Calculations on CuFe (Cmme, No. 67) with r²SCAN yield a formation energy from the elements of 0.1 eV atom⁻¹. As measured, CuFe (alloy, Fm-3m) has a formation enthalpy of 25.99 kJ/mol, or 0.1347 eV/atom (DSC heat of decomposition into Fe and Cu).
Calculations on SnInAu2 (P-3m1, No. 164) (superlattice, 2/2 stacking) with PET-OMAD-S (machine-learned potential) yield a formation energy from the elements of -0.2 eV atom⁻¹.
Calculations on La3CuGeS7 (P63) with r²SCAN yield an average self-force constant of La of 114 N/m, an average self-force constant of Cu of 98 N/m, an average self-force constant of Ge of 266 N/m and an average self-force constant of S of 120 N/m.
With r2SCAN+SOC, we obtain for BiLuO4(010) surface (P2/c, No. 13) (thickness t = 10.8 Å) (remark: doubtful: the cells may differ in a second way, such as a distortion that only some of them made, so their differences needn't come from the stated change) an E_vac − E_VBM of 7.3 eV.
With r²SCAN, we obtain for SrMg2Ir (Cmcm) a 44 component of the elastic stiffness tensor in Voigt notation of 20.9 GPa, a 55 component of the elastic stiffness tensor in Voigt notation of 43.8 GPa and a 66 component of the elastic stiffness tensor in Voigt notation of 28.2 GPa.
Calculations on the hydrogen–nitrogen complex (H(i)–N(O)) in periclase (MgO) with r²SCAN yield a metastable charge-state transition level (-2/-1) referenced to the VBM of 4.18 eV.
Calculations on CdSrB2O5 (C2/c, No. 15) with HSE yield a theoretical smallest direct band-gap energy Eg,dir of 5.11 eV.
With r²SCAN, we obtain for Au3Ti (Pmmn, No. 59) a Fermi-level DOS including spin-orbit effects of 0.34 per eV per atom.
Calculations on rutile SnO2 (P42/mnm) (+0.8% uniaxial strain along [110]) with rigid-ion Morse (force field) yield a V/N of 12 Å^3/atom. In experiments on unstrained SnO2 (P42/mnm), the volume is 11.97 Å³/atom (diffraction).
With r²SCAN, we obtain for OsAl2 (I4/mmm) (at 600 K) a median mean free path of heat carriers of 28 nm, a median group velocity of heat-carrying phonons of 3.3 km s⁻¹ and a median lifetime of heat-carrying phonons of 8.0 ps.
Calculations on selenium on the tellurium site (SeTe) in ZrTe (P-6m2, No. 187) (site fraction 1/18) with r²SCAN yield an electronic DOS in a window of about ±0.4 eV centered on the Fermi energy of 0.223 states/eV per atom.
Calculations on Sn on In's site in InSbS3 (Pnma) with r2SCAN+rVV10 with HSE06 band edges (remark: further charges may be stable) yield a charge-state transition level (-1/+1) referenced to the VBM of 1.83 eV and a charge-state transition level (-1/+1) under the CBM of 0.30 eV.